DFT results

r2SCAN gives Cu5Te4 in P3m1 an rms electron velocity at the Fermi level of 5.42 10⁵ m/s, a plasma energy along the a direction of 3.30 eV, a plasma energy along the b direction of 3.30 eV and a Drude plasma frequency for E ∥ c of 1.91 eV.
HSE06 + spin-orbit coupling predicts that holes in Ag3(PF6)F2 in C222 (remark: The holes are so heavy that they may hop rather than move in bands, which the calculation assumes) has a thermoelectric power at 300 K and a carrier density of 1e+18 cm⁻³ of 773 μV K⁻¹, a thermoelectric power at 300 K and a carrier density of 1e+19 cm⁻³ of 574 μV K⁻¹, a thermoelectric power at 300 K and a carrier density of 1e+20 cm⁻³ of 376 μV K⁻¹ and a thermoelectric power at 300 K and a carrier density of 1e+21 cm⁻³ of 183 μV K⁻¹.
r2SCAN predicts that SrNi₂Al₃ in Cmcm has a dip position in the reflection spectrum of 480 nm and a reflectance at the local minimum of the reflection spectrum of 45 %.
r2SCAN+U gives Ba₄LuMn₃O₁₂ in R3̄m a Ba-5d N(E_F) per eV per Ba atom of 0.050, a Lu-5d N(E_F) per eV per Lu atom of 0.037, a Lu-4f N(E_F) per eV per Lu atom of 0.25, a Mn-3d N(E_F) per eV per Mn atom of 0.47 and an O-2p N(E_F) per eV per O atom of 0.68.
r2SCAN+rVV10 predicts that Na₂Ca₂Y₃Bi₄Se₂ in R3̄m (spin-unpolarized) has a formation enthalpy of -1.24 eV/atom.
r2SCAN with HSE06 band edges gives Zn vacancy in ZnBeSe2 in I-42d a transition level ε(-2/-1) measured from the VBM of 1.26 eV and a transition level ε(-2/-1) measured down from the CBM of 2.35 eV.
r2SCAN+rVV10 predicts that ordered Mg₀.₂Cd₀.₈S in R3m has an average phonon frequency of the Mg atoms of 252 1/cm, an average phonon frequency of the Cd atoms of 100 1/cm and an average phonon frequency of the S atoms of 249 1/cm.
r2SCAN predicts that Ta9W12SnBi in P4mm has a formation enthalpy of -0.06 eV/atom.
r2SCAN predicts that Mg₅PdAu₄ in P4/mmm has a σ_abs/V for a small spherical nanoparticle in water at λ = 400–700 nm of 12 μm²/μm³ and a σ_abs/V for a small spherical nanoparticle in water at λ = 700–1350 nm of 2.0 μm²/μm³.
r2SCAN gives AgTaO₃ in Pnma a cell volume per atom of 12.1 Å3/atom. When AgTaO3 (R3c) is measured, the volume is 12.10 Å³/atom (diffraction).
OFR2 gives PtPdSi₄ in P4/mmm (under 5 GPa) a cell volume per atom of 15.4 Å3/atom.
r2SCAN predicts that MgRuGe in I4mm has an ε_1 at 633 nm of 13 and an imaginary dielectric function ε_2(633 nm) of 19.
r2SCAN gives hydrogen interstitial at the PtSi(110)/Si₀.₅Ge₀.₅(111) interface (0.63×10¹⁴ atoms/cm²) (remark: another sort of site lies lower; an idealized interface; this method failed its lab check) an E_seg (relative to bulk Si₀.₅Ge₀.₅) of -1.44 eV and an E_seg (relative to bulk PtSi) of -1.57 eV.
r2SCAN predicts that tetragonal PbTiO₃ in P4mm has a distance to the convex hull of 0.0 meV/atom, a cohesive energy of the solid of 5.75 eV/atom, a density of 7.60 g cm⁻³ and a ΔE_f with SOC of -2.479 eV/atom. When it is measured, the density is 7.999 g/cm³ (tetragonal, single crystal) and the formation enthalpy is -1198.7 kJ/mol (macedonite, 298.15 K).
PBEsol predicts that a (101)-oriented Hf₄IrAs surface in P4/mcc (8.4 Å thick) has a density of electronic states g(E) within roughly 0.2 eV on either side of the Fermi level of 0.899 states/eV per atom.
r2SCAN+U gives Fr₃Mn₂O₈ in R3̄m a D(E_F) with spin-orbit interaction of 0.53 per eV per atom.